Simulation summary

According to GGA-PBEsol, InBN2 (P-4m2) has a mean atomic volume of 9.9 A^3/atom. At the r²SCAN level, rhombohedral IrMgO6Sr3 (#167) (remark: doubtful: it includes the strain energy of another functional's geometry) shows a formation energy from the elements of -2.48 eV atom⁻¹. At the GGA-PBEsol level, T2-MgAl2C2 (P-3m1) (-3% uniaxial strain along [11-20], other dimensions held) shows a mean distance to the closest neighbouring atom of 2.069 angstrom, a shortest Al–neighbor distance in the first coordination shell of 1.975 angstrom and a maximum distance from Al to its first-shell neighbors of 2.211 angstrom. According to r²SCAN, orthorhombic NaSe3Ta (#36) has a formation energy from the elements of -0.93 eV atom⁻¹. At the TPSS level, cubic Al3Zr shows a D(E) averaged from about 0.2 eV below to about 0.2 eV above EF of 0.444 states/eV per atom and an average Fermi velocity of 7.505 10⁵ m/s. According to GGA-PBEsol, Ti2Fe4SnC (P4/mmm) (remark: doubtful) has a D(E) averaged from about 0.2 eV below to about 0.2 eV above EF of 0.306 states/eV per atom. At the a learned potential, quasi-harmonic to first order, on a structure that the potential relaxed and DFT didn't level, cubic Ge6Li4Pd7 (#229) shows an orientationally averaged coefficient of linear thermal expansion α at 300 K from a machine-learned interatomic potential of 12.1 ×10⁻⁶ K⁻¹, a mean αL (ML potential, 300–1000 K) of 12.9 ×10⁻⁶ K⁻¹, a Grüneisen γ (300 K, ML potential) of 1.59, an αV KT (300 K, ML potential) of 4.00 MPa/K, an a-axis CTE at 300 K (MLIP) of 12.1 ×10⁻⁶ K⁻¹ and an αb (300 K, MLIP) of 12.1 ×10⁻⁶ K⁻¹. Experiment gives Fe5Sn3 (B8_2, P63/mmc) an ordered moment of 2.1 μB (for Fe, 77 K). According to GGA-PBE, orthorhombic Fe5Sn3 (#63) has a largest atomic magnetic moment of 2.49 μ_B, a spontaneous magnetization of 1.05 T, a spin polarization ratio at the Fermi energy (absolute value) of 27 % and an energy by which FM order is favored over the best competing order of 64 meV per magnetic atom. At the r²SCAN level, tetragonal B2CoMn4P (#140) shows a calculated E_gap of 0.00 eV. According to r2SCAN+U, Pa2O5 (P63/mmc) (no spin) has a shear elastic modulus of 69.5 GPa and a Young's modulus (Y) of 187 GPa. At the r²SCAN level, trigonal Hf6NZr2 (#164) shows a D_calc of 11.40 g/cc, a signed distance to the hull of all other phases (positive above) of 7 meV/atom, an E_coh of 6.51 eV atom⁻¹ and a density of states at the Fermi energy of 0.53 per eV per atom. Experiment gives unstrained Al (Fm-3m) a volume of 16.41 Å³/atom (diffraction). At the GGA-PBEsol level, Al (Fm-3m) (+0.75% biaxial strain in the (001) plane) (remark: doubtful: the k-mesh, or the interpolation on it, may be too coarse) shows a mean atomic volume of 16.4 A^3/atom. According to r2SCAN+rVV10, orthorhombic O5Pd2Sr3 (#71) has a hyperbolic window width ΔE of 0.17 eV, a C*ab of 8, a CIELAB L* of 58, an a* value of -6, a b* of 5 and a planar-surface αs of 78 %. At the r²SCAN level, monoclinic OSSi (#6) shows a D_calc of 2.07 g/cc, a signed distance to the hull of all other phases (positive above) of 37 meV/atom and an E_coh of 5.34 eV atom⁻¹. According to GGA-PBEsol, hcp Ag (remark: doubtful) has an average Fermi velocity of 12.89 10⁵ m/s. At the LDA against the same structure level, hexagonal CTa (#194) (compare: structure) shows a total energy in the local density approximation minus that of the lower structure in the attempt's report of 59 meV/atom.